Calculated properties

orthorhombic RhDyGe2 (No. 71); r2SCAN meta-GGA; K0: 124 GPa
alpha-Bi2Mg3; r²SCANh; K0: 42 GPa [observed: bulk modulus = 37 GPa (trigonal CaAl2Si2-type, 300 K, equation of state fit to powder XRD)]
CaAgF4 (I41/a); r2SCAN meta-GGA; K0: 67 GPa
Mn3Ga2Al (Cmmm); PET-OMat-S (machine-learned potential); K0: 115 GPa
hexagonal GaHgEr (No. 186); r2SCAN meta-GGA; K0: 84 GPa
orthorhombic AlGaS2Se (No. 36); MACE-MPA-0+D3(BJ) (machine-learned potential); K0: 36 GPa
MgScAu2 (P63/mmc); GGA-PBEsol; K0: 106 GPa
AlNbO4 (Pnc2); GGA-PBEsol; K0: 200 GPa